First-principles data

According to r2SCAN+U, OsCuBaO5 (C2/c) has a number of 5p electrons per barium atom in filled states of 5.9, an occupied Ba 5p band centre relative to E_F of -11.72 eV, a number of 3d electrons per copper atom in filled states of 9.6, an occupied Cu 3d band centre relative to E_F of -2.36 eV, a number of 5d electrons per osmium atom in filled states of 5.0 and an occupied Os 5d band centre relative to E_F of -5.98 eV.

According to r²SCAN, Ta3Nb4Au (Pmmm) has a Fermi-level DOS projected onto Ta 5d orbitals (per eV per Ta atom) of 0.75, a Fermi-level DOS projected onto Nb 4d orbitals (per eV per Nb atom) of 0.99 and a Fermi-level DOS projected onto Au 5d orbitals (per eV per Au atom) of 0.23.

At the r2SCAN+U+rVV10 level, MnCsICl2 (R-3m) shows a Bader volume averaged over Cs sites of 41.1 Å3, a Bader volume averaged over Mn sites of 11.6 Å3, a Bader volume averaged over I sites of 44.7 Å3 and a Bader volume averaged over Cl sites of 34.4 Å3.

At the r2SCAN with HSE06 band edges level, a missing Zn atom in ZnGa2S4 (zinc thiogallate) (P-42m) (in the growth that favours it most) (remark: further charges may be stable) shows a formation energy E_f of the defect with charge +2 for a Fermi level at the top of the valence band of -0.07 eV, a formation energy E_f of the defect with charge 0 for a Fermi level at the top of the valence band of 1.52 eV, a formation energy E_f of the defect with charge -1 for a Fermi level at the top of the valence band of 2.71 eV and a formation energy E_f of the defect with charge -2 for a Fermi level at the top of the valence band of 4.39 eV.

At the r²SCAN level, Cd2B2O5 (cadmium pyroborate) (P-1) shows a Pugh's ductility index (B/G) of 3.34, a longitudinal speed of sound of 5.48 km/s, a transverse elastic wave velocity v_t of 2.53 km/s, a Debye sound velocity v_D of 2.85 km/s, a Debye temperature of 374 K and a minimum lattice contribution to the thermal conductivity of 1.1 W m⁻¹ K⁻¹.

At the r²SCAN level, Pd3K4CsF12 (Im-3) shows a magnetisation μ_0M of 0.031 T and a spin polarisation at the Fermi level of -100 %.

At the r2SCAN+rVV10 level, P63/mcm Hf5Ge3(10-10) on P213 FeSi(110) (remark: this method failed a lab check: work of separation) shows a work of separation (WoS) of 4.54 J/m2.

At the PBEsol level, CoSi2 (C2/m) (on the lattice of CoGe2) shows a mean NN distance of 2.394 Å and an average distance from the Si site to its first coordination shell of 2.520 Å.

According to r²SCAN, ZnNb4B (P4/mcc) has a Bader volume averaged over Nb sites of 16.1 Å3, a Bader volume averaged over Zn sites of 15.7 Å3 and a Bader volume averaged over B sites of 11.4 Å3.

According to r²SCAN, Pt12Ni6Mn (R-3) has a mean Bader charge on manganese atoms of 1.10 e, a mean Bader charge on nickel atoms of 0.45 e and a mean Bader charge on platinum atoms of -0.32 e.

At the r2SCAN+rVV10 level, In4GeS3 (Pmmn) shows a crystallographic density D_x of 5.13 g cm⁻³.

At the AM05 level, B31 nickel monosilicide (-1% uniaxial strain along [001]) shows a cell volume per atom of 11.7 Å³/atom. As measured, unstrained NiSi (Pnma) has a volume of 12.10 Å³/atom (diffraction).

At the r2SCAN+rVV10 level, C6H9N3O5 (P-1) shows a calculated band gap E_g of 3.08 eV.

According to r2SCAN+rVV10, In2GaPuI6 (R3) has an absolute local spin moment on Pu including SOC of 4.76 μB.

According to r²SCAN, Ce2UN4 (Pbam) has a magnetisation μ_0M of 0.22 T and a spin polarisation at the Fermi level of 100 %.

According to r2SCAN+rVV10, the β-platinum diiodide(100) surface (terminated by I over Pt, I and I) has an average surface stress (f_xx + f_yy)/2 (positive in tension) of 0.0 N/m.

At the r2SCAN + spin-orbit coupling level, electrons in HfS2 (P21/m) shows a thermopower at 600 K for a doping level of 1e+18 cm⁻³ of -538 uV/K, a thermopower at 600 K for a doping level of 1e+19 cm⁻³ of -343 uV/K, a thermopower at 600 K for a doping level of 1e+20 cm⁻³ of -171 uV/K and a thermopower at 600 K for a doping level of 1e+21 cm⁻³ of -95 uV/K.

According to r²SCAN, glassy SiO2-Al2O3 (molar ratio 87.6:12.4) (remark: a learned potential made the glass) has a formation energy of -2.925 eV per atom.

At the r2SCAN+U level, MgNb4VO12 (P1) shows a 24 component of the elastic stiffness tensor in Voigt notation of 16.7 GPa, a 25 component of the elastic stiffness tensor in Voigt notation of -1.2 GPa, a 26 component of the elastic stiffness tensor in Voigt notation of -0.2 GPa, a 34 component of the elastic stiffness tensor in Voigt notation of 10.3 GPa, a 35 component of the elastic stiffness tensor in Voigt notation of -1.3 GPa and a 36 component of the elastic stiffness tensor in Voigt notation of -0.4 GPa.

At the r²SCAN level, Ga2RhTi (Cmcm) shows a Fermi-level DOS projected onto Ti 3d orbitals (per eV per Ti atom) of 1.11, a Fermi-level DOS projected onto Rh 4d orbitals (per eV per Rh atom) of 0.39, a Fermi-level DOS projected onto Ga 4s orbitals (per eV per Ga atom) of 0.015 and a Fermi-level DOS projected onto Ga 4p orbitals (per eV per Ga atom) of 0.17.

According to PBEsol, Ga2In4As3Sb3 (P3m1) has a lowest Γ-point phonon frequency excluding acoustic modes (imaginary reported as negative) of 23.89 cm^-1.

At the r2SCAN + spin-orbit coupling level, C11H11BrN2O2 (P21) shows a spin splitting of the valence band of 4 meV and a conduction-band spin splitting Δ_c of 0.00 meV.

At the HSE06 level, LaYb4O(BO3)3 (Cm) shows a calculated minimum direct energy gap of 1.57 eV, a calculated band gap with SOC of 1.01 eV and a calculated E_g^dir (with SOC) of 1.01 eV.

At the HSE06 level, Te-site P (site 2 of 2) in ZnCd5S4Te2 (P3m1) (1 in 8) (remark: doubtful: the run may have ended in a false, metastable or unconverged electronic or spin state) shows a calculated widest band gap in the vicinity of the Fermi level of 0.602 eV, a total spin moment per cell of 0.000 μB and a maximum spin magnetic moment on a single atom of 0.000 μB.

According to r2SCAN+rVV10, glassy GeO2–SiO2–ZnO–TiO2 (73 mol% GeO2, 11 mol% SiO2, 10 mol% ZnO, 6 mol% TiO2) (remark: a learned potential made the glass) has a dens. of 3.738 g cm⁻³, an elastic modulus of 51.679 GPa, an avg. CN of cations of 4.121, an average bond length of 1.769 Å and a formation energy of -1.933 eV per atom.

At the r²SCAN level, Sr3SiO5 (I4/mcm) shows a band center of the strongest IR absorption of 910 cm^-1, an intensity of the strongest IR band of 1434 km/mol, a sum of IR intensities of 5537 km/mol and a frequency of the highest polar LO mode of 1005 cm^-1.

At the r2SCAN+rVV10 level, HgKSbSe3 (P21/m) shows a calculated band gap E_g of 1.41 eV. Experiment gives HgKSbSe3 (orthorhombic) a band gap of 1.85 eV.

According to HSE06, ZnAg2SiTe4 (I-42m) has a magnetic moment of 0.00 μ_B/atom.

According to r2SCAN+rVV10, Rb4CsP4 (C2/m) has a hole band mass in a direction inclined at 2° to [001] of 1.0 mₑ, a hole effective mass along b of 1.9 mₑ and an effective hole mass along a direction tilted 2° from the normal to the b–c plane of 3.2 mₑ.

At the PBEsol level, BaLi2Te2 (I4/mmm) shows a heat of formation of -1.31 eV per atom.

According to PBE0, Ge-site Hf adjacent to O-site F in alpha-quartz germania (P3121) (remark: F_O–Hf_Ge(-1) has rearranged away from the named sites) has a trap level E_t − E_v (-/+) of 4.65 eV.

According to r2SCAN+U, MoLaO4 (Cmcm) (at 300 K) has a κ_L along a of 8.2 W m⁻¹ K⁻¹, a κ_ph ∥ b of 2.8 W m⁻¹ K⁻¹ and a κ_L along c of 4.3 W m⁻¹ K⁻¹.